[PBEsol+DMFT at 600 K with a fixed double counting, paramagnetic] monoclinic Mo₂Ca₃O₇ (space group Cc, No. 9), double counting: fixed, bands: pbesol, kelvin: 600: DMFT-calculated electronic gap of the paramagnet = 0.0 eV, DMFT long-time local moment along one axis in the paramagnetic state, maximum over sites = 1.27 μ_B, largest unscreened (instantaneous) local moment along one axis within DMFT = 2.01 μ_B
[r2SCAN+DMFT at 600 K with a fixed double counting, paramagnetic] orthorhombic GaIn₂MnTi₄ (space group Pmmm, No. 47), double counting: fixed, bands: r2scan, kelvin: 600: DMFT-calculated electronic gap of the paramagnet = 0.0 eV, DMFT quasiparticle mass enhancement m*/mb = 1.49, DMFT Sommerfeld coefficient per mole of formula units = 35.7 mJ/(mol K²), DMFT long-time local moment along one axis in the paramagnetic state, maximum over sites = 0.84 μ_B, largest unscreened (instantaneous) local moment along one axis within DMFT = 2.01 μ_B
[r2SCAN+DMFT at 300 K with a fixed double counting and no 4f levels on trivalent Ce, paramagnetic] CeCrB4 (space group Pbam), double counting: fixed, bands: r2scan, kelvin: 300: DMFT-calculated electronic gap of the paramagnet = 0.0 eV, DMFT long-time local moment along one axis in the paramagnetic state, maximum over sites = 0.20 μ_B, largest unscreened (instantaneous) local moment along one axis within DMFT = 1.97 μ_B; vs measured: band gap = 0 eV (metallic, no gap)
[PBEsol+DMFT at 600 K with a fixed double counting, paramagnetic] trigonal Al₂MoTi₃ (space group P3̄m1, No. 164): DMFT-calculated electronic gap of the paramagnet = 0.0 eV, DMFT quasiparticle mass enhancement m*/mb = 1.20, DMFT Sommerfeld coefficient per mole of formula units = 6.6 mJ/(mol K²), largest unscreened (instantaneous) local moment along one axis within DMFT = 1.68 μ_B, DMFT long-time local moment along one axis in the paramagnetic state, maximum over sites = 0.16 μ_B
[PBEsol+DMFT at 600 K with a fixed double counting, paramagnetic] tetragonal Mn₄ZrSi₂ (space group P4₂/mnm, No. 136), double counting: fixed, bands: pbesol, kelvin: 600: DMFT-calculated electronic gap of the paramagnet = 0.0 eV, DMFT quasiparticle mass enhancement m*/mb = 2.88, DMFT Sommerfeld coefficient per mole of formula units = 53.3 mJ/(mol K²), DMFT long-time local moment along one axis in the paramagnetic state, maximum over sites = 1.42 μ_B, largest unscreened (instantaneous) local moment along one axis within DMFT = 2.47 μ_B
[r2SCAN+DMFT at 600 K with J = 1.15 eV and a fixed double counting, paramagnetic] orthorhombic Mn₂B, j: 1.15, double counting: fixed, bands: r2scan, kelvin: 600: DMFT-calculated electronic gap of the paramagnet = 0.0 eV, DMFT long-time local moment along one axis in the paramagnetic state, maximum over sites = 1.64 μ_B, largest unscreened (instantaneous) local moment along one axis within DMFT = 2.65 μ_B; vs measured: Mn2B (phase not stated): band gap = 0 eV (a metal, no gap)
[PBEsol+DMFT at 600 K with a fixed double counting, paramagnetic] orthorhombic AlMnGe₂ (space group Cmcm, No. 63), double counting: fixed, bands: pbesol, kelvin: 600: DMFT-calculated electronic gap of the paramagnet = 0.0 eV, DMFT quasiparticle mass enhancement m*/mb = 2.24, DMFT Sommerfeld coefficient per mole of formula units = 8.6 mJ/(mol K²), DMFT long-time local moment along one axis in the paramagnetic state, maximum over sites = 0.76 μ_B, largest unscreened (instantaneous) local moment along one axis within DMFT = 2.06 μ_B
[r2SCAN+DMFT at 600 K with a fixed double counting, paramagnetic] orthorhombic SnFe₃ (space group Pmmn, No. 59), double counting: fixed, bands: r2scan, kelvin: 600: DMFT-calculated electronic gap of the paramagnet = 0.0 eV, DMFT long-time local moment along one axis in the paramagnetic state, maximum over sites = 1.84 μ_B, largest unscreened (instantaneous) local moment along one axis within DMFT = 2.36 μ_B
[PBEsol+DMFT at 600 K with a fixed double counting, paramagnetic] hexagonal GaFe₃Ti₂ (space group P6₃/mmc, No. 194), double counting: fixed, kelvin: 600: DMFT-calculated electronic gap of the paramagnet = 0.0 eV, DMFT quasiparticle mass enhancement m*/mb = 2.50, DMFT Sommerfeld coefficient per mole of formula units = 108.8 mJ/(mol K²), DMFT long-time local moment along one axis in the paramagnetic state, maximum over sites = 1.00 μ_B, largest unscreened (instantaneous) local moment along one axis within DMFT = 2.02 μ_B
[PBEsol+DMFT at 300 K with a fixed double counting, paramagnetic] hexagonal FeScC₂ (space group P6₃/mmc, No. 194), double counting: fixed, bands: pbesol, kelvin: 300: DMFT-calculated electronic gap of the paramagnet = 0.0 eV, DMFT quasiparticle mass enhancement m*/mb = 2.26, DMFT Sommerfeld coefficient per mole of formula units = 17.6 mJ/(mol K²), DMFT long-time local moment along one axis in the paramagnetic state, maximum over sites = 0.70 μ_B, largest unscreened (instantaneous) local moment along one axis within DMFT = 1.95 μ_B
[PBEsol+DMFT at 600 K with a fixed double counting, paramagnetic] cubic Fe₄ZrHf (space group F4̄3m, No. 216), double counting: fixed, bands: pbesol, kelvin: 600: DMFT-calculated electronic gap of the paramagnet = 0.0 eV, DMFT quasiparticle mass enhancement m*/mb = 2.15, DMFT Sommerfeld coefficient per mole of formula units = 66.5 mJ/(mol K²), DMFT long-time local moment along one axis in the paramagnetic state, maximum over sites = 0.95 μ_B, largest unscreened (instantaneous) local moment along one axis within DMFT = 2.04 μ_B
[PBEsol+DMFT at 600 K with a fixed double counting, paramagnetic] cubic CoMnHf₂ (space group Fm3̄m, No. 225), double counting: fixed, bands: pbesol, kelvin: 600: DMFT-calculated electronic gap of the paramagnet = 0.0 eV, DMFT quasiparticle mass enhancement m*/mb = 1.52, DMFT Sommerfeld coefficient per mole of formula units = 8.3 mJ/(mol K²), DMFT persistent local moment = 0.31 μ_B, largest unscreened (instantaneous) local moment along one axis within DMFT = 1.78 μ_B